Computed values

We ran r²SCAN on SnSrK2Te4 (space group #121) (uniaxial [100] strain of +0.75%) and found that its energy relative to the unstrained structure is 0.183 meV per atom and its axial stress under uniaxial loading (tensile positive) is 0.204 GPa.

When Mg on the Er site in erbium orthophosphate (space group #141) is calculated with DD-RSH-CAM (remark: further charges may be stable; 4f levels left out), the ε(0/1−) − E_v is 2.03 eV and the E_c − ε(0/1−) is 8.08 eV.

When Ba2Ge2Bi (space group #127) is calculated with r²SCAN+rVV10, the Drude plasma frequency is 2.90 eV, the √⟨v_F²⟩ is 5.50 ×10⁵ m/s, the interconnect figure of merit ρλ is 34.2 ×10⁻¹⁶ Ω m², the minimum unscreened plasma frequency is 2.76 eV, the ħω_p (max) is 3.17 eV and the figure of merit ρλ along the optimal transport axis is 24.4 ×10⁻¹⁶ Ω m².

We ran r²SCAN+U on UCaLiBr6 (space group #163) and found that its E_above_hull is 37 meV per atom and its volumetric mass density is 4.46 g/cm3.

We ran r²SCAN on calcium chromate (space group #63) and found that its electron m* (∥ c) is 1.6 m0, its electron effective mass along the b axis is 1.6 m0 and its electron effective mass along the a axis is 1.7 m0.

We ran r²SCAN on PtRhVNb (space group #47) and found that its DOS(E_F) is 0.64 per eV per atom.

When ZnNiCa2 (space group #11) is calculated with r²SCAN, the C44 is 19.9 GPa, the C55 is 19.2 GPa, the C66 is 21.2 GPa, the C15 is 7.7 GPa, the C25 is 1.0 GPa and the C35 is -5.8 GPa.

We ran r²SCAN on Sc3YLa4Se8 (space group #166) and found that its bulk modulus is 78 GPa.

We ran HSE06+D3(BJ) on C6H6F8O6 (space group #15) (P = 4 GPa) and found that its calculated min. direct gap is 6.586 eV.

We ran r²SCAN on Mn3Sc2Si5 (space group #72) and found that its E_form is -0.51 eV per atom.

When Ta2Hg3K2S8 (space group #5) is calculated with r²SCAN+rVV10, the d_NN(Ta–S) is 2.27 angstrom, the d_NN(Hg–S) is 2.50 angstrom and the d_NN(K–S) is 3.24 angstrom.

When PtSn2(110) [Fm-3m] on top of ZnS(110) [F-43m] is calculated with r²SCAN+rVV10, the shortest distance across the interface is 2.59 angstrom and the interface dipole potential is -0.58 eV.

When PbZrScYB3N (space group #187) is calculated with GGA-PBEsol, the calculated band gap is 0.00 eV.

When KGe2SbBr8 (space group #2) is calculated with r²SCAN+rVV10, the calculated minimum direct band gap is 2.17 eV and the calculated fundamental gap including spin–orbit effects is 1.64 eV.

We ran r²SCAN on D022 niobium trialuminide and found that its C_abs/V of a small sphere in water (400–700 nm) is 6.3 μm²/μm³ and its C_abs/V of a small sphere in water (700–1350 nm) is 1.7 μm²/μm³.

We ran r²SCAN on In2Ni9Ta (space group #123) and found that its Ta 5d partial density of states at the Fermi level per eV per Ta atom is 0.12, its Ni 3d partial density of states at the Fermi level per eV per Ni atom is 0.64, its In 5s partial density of states at the Fermi level per eV per In atom is 0.051 and its In 5p partial density of states at the Fermi level per eV per In atom is 0.095.

When Ca on Ta's site in Ca4Ta2O9 (space group P21/c) (site 4e at 0.33 0.51 0.16) is calculated with r²SCAN with HSE06 band edges, the ε(3+/2+) − E_v is 1.34 eV, the E_c − ε(3+/2+) is 4.23 eV, the ε(1−/3−) − E_v is 2.26 eV and the E_c − ε(1−/3−) is 3.32 eV.

We ran HSE06+SOC on negative charge carriers (e⁻) in rubidium tetrabromoaurate (space group #14) and found that its thermopower at 900 K for a doping level of 1e+18 cm⁻³ is -765 uV/K, its thermopower at 900 K for a doping level of 1e+19 cm⁻³ is -566 uV/K, its thermopower at 900 K for a doping level of 1e+20 cm⁻³ is -367 uV/K and its thermopower at 900 K for a doping level of 1e+21 cm⁻³ is -164 uV/K.

In experiments on AuKSe (Cmcm), the volume is 29.27 Å³/atom (diffraction). We ran r²SCAN+SOC on AuKSe (space group #63) and found that its mean atomic volume is 30.0 A^3/atom.

When Mg2IrCu (space group P4/mmm) is calculated with r²SCAN, the density of states at the Fermi energy including spin-orbit interaction is 0.29 per eV per atom and the cohesive energy E_c including the spin-orbit interaction is 3.65 eV per atom.

When PbHfO4 (space group #65) (with the lattice vectors of HfSnO4) is calculated with TM, the calculated band gap is 1.65 eV.

When Pd4TiHf2Sb4 (space group #121) is calculated with r²SCAN, the largest component of the Pockels tensor is 1.34 pm/V, the (n³r)_max is 103 pm/V and the maximum electro-optic figure of merit n³r/ε (ε along the field) is 4.84 pm/V.

We ran r²SCAN on FeTi6Si2 (space group #189) and found that its shear modulus of elasticity is 86.5 GPa, its Young modulus is 217 GPa, its Poisson's ratio σ is 0.25, its volumetric mass density is 4.86 g/cm3, its bulk modulus (K) is 145 GPa and its universal anisotropic index is 0.21.

We ran r²SCAN+rVV10 on Sn4As3 (space group #166) and found that its root mean square atomic displacement (Sn, ∥ c, 298 K) is 0.107 angstrom, its r.m.s. amplitude of thermal vibration of Sn transverse to the c-axis at T = 298 K is 0.109 angstrom, its root mean square atomic displacement (As, ∥ c, 298 K) is 0.099 angstrom and its r.m.s. amplitude of thermal vibration of As transverse to the c-axis at T = 298 K is 0.097 angstrom.

We ran r²SCAN+rVV10 with HSE06 band edges on a C vacancy defect in C3H4BN2Cl3 (space group #2) (2i Wyckoff site with reduced coordinates (0.3, 0.74, 0.8)) and found that its N_unpaired (q = 0) is 0.00, its N_unpaired (q = -1) is 1 and its N_unpaired (q = -2) is 0.00.

When La12Y11ScO48 (space group #8) is calculated with r²SCAN, the bulk modulus is 141 GPa.

When Cs3RbCd2Cl8 (space group P-3m1) is calculated with r²SCAN+rVV10, the E_above_hull is 97 meV per atom, the E_coh is 3.07 eV per atom and the volumetric mass density is 3.26 g/cm3.

When a F interstitial in tetragonal lanthanum oxyfluoride is calculated with r²SCAN with HSE06 band edges (remark: further charges may be stable), the luminescence band width at 300 K for capture of an electron by the defect with charge 0 is 0.79 eV.

When the GaMn2Li(331) surface (space group #216) is calculated with r²SCAN, the surface energy σ is 1.41 J/m^2.

When a disordered solid solution of Ba2Y0.75Tm0.25RuO6 (space group #225) is calculated with r²SCAN, the mean separation between nearest-neighbor yttrium and oxygen atoms is 2.22 angstrom and the mean separation between nearest-neighbor thulium and oxygen atoms is 2.19 angstrom.

When RuNi2Ta2 (space group #127) is calculated with r²SCAN, the Im ε_inter at ħω = 3 eV is 25 and the Im ε_inter at ħω = 5 eV is 13.

We ran r²SCAN+rVV10 on a neutral O vacancy defect (next to 1 Sn and 2 Zn) in ZnSn2O3 (space group #31) (24-atom supercell) and found that its mean outward displacement of first-shell atoms from the defect site is -0.239 angstrom and its largest host-atom relaxation distance is 0.308 angstrom.